Calculated properties

1. AlCa2Rh3 [R-3m], Al_Ca[0], 24-atom supercell, referenced to the pure elements: PBEsol formation energy 0.30 eV
2. K4MnMo3O12 [P-1]: r²SCAN+U energy above hull 0.0 meV/atom, density 3.24 g/cm³
3. O8Sr3Ta2 [C2/c]: r2SCAN bulk modulus 95 GPa
4. ZnZr2 (112) surface [I4/mmm]: r2SCAN surface energy 1.81 J/m²
5. Ba4Hf5O15Sr [R-3m]: r2SCAN (remark: has imaginary modes; without LO-TO splitting) highest zone-center phonon frequency 825 cm⁻¹
6. AlCl6Mn [C2]: r²SCAN+rVV10 barrier to sliding 0.86 meV/Å²
7. ILi6O5P [F-43m]: SevenNet-0 (machine-learned potential) shear modulus (Hill average) 28.43 GPa, Young's modulus (Hill average) 71.85 GPa, elastic constant C11 90.67 GPa, elastic constant C12 30.61 GPa, elastic constant C44 27.42 GPa, Poisson's ratio (Hill average) 0.264
8. Al2MgTe4 [I-42m], temperature: 600 K: r²SCAN+rVV10 lattice thermal conductivity 3.5 W/(m K), isotopically pure lattice thermal conductivity 3.5 W/(m K), lattice thermal conductivity in 100 nm grains 2.5 W/(m K), lattice thermal diffusivity 2.7 mm²/s, isochoric heat capacity 1.27 MJ/(m³ K), heat capacity weighted anharmonic linewidth percent of frequency 1.7
9. In2Si2O7 [Fd-3m], holes: HSE06 + spin-orbit coupling Seebeck coefficient at 900 K (doping 1e+18 per cm³) 848 μV/K, Seebeck coefficient at 900 K (doping 1e+19 per cm³) 650 μV/K, Seebeck coefficient at 900 K (doping 1e+20 per cm³) 451 μV/K, Seebeck coefficient at 900 K (doping 1e+21 per cm³) 251 μV/K
10. Zr2Ni2AlBi [I-42d], electrons: r²SCAN + spin-orbit coupling (remark: The undoped crystal's own electrons and holes change the coefficient by 10 μV/K or more up to 10¹⁸ per cm³ at 600 K and up to 10¹⁹ at 900 K, and the second set's often at heavier doping and lower temperature too. Those values hang on the gap, and on giving electrons and holes the same relaxation time. HSE06 gives these bands a gap of 0.68 eV) Seebeck coefficient at 600 K (doping 1e+18 per cm³) -558 μV/K, Seebeck coefficient at 600 K (doping 1e+19 per cm³) -454 μV/K, Seebeck coefficient at 600 K (doping 1e+20 per cm³) -263 μV/K, Seebeck coefficient at 600 K (doping 1e+21 per cm³) -99 μV/K
11. Ca3Sn2S7 [Ima2]: r²SCAN+rVV10 mean Bader charge (Ca) 1.56 e, mean Bader charge (Sn) 1.59 e, mean Bader charge (S) -1.12 e
12. Cs2HgSe2 [Pbam]: optB88-vdW volume 40.6 Å³ per atom [observed: volume 39.83 Å³/atom (100 K, diffraction)]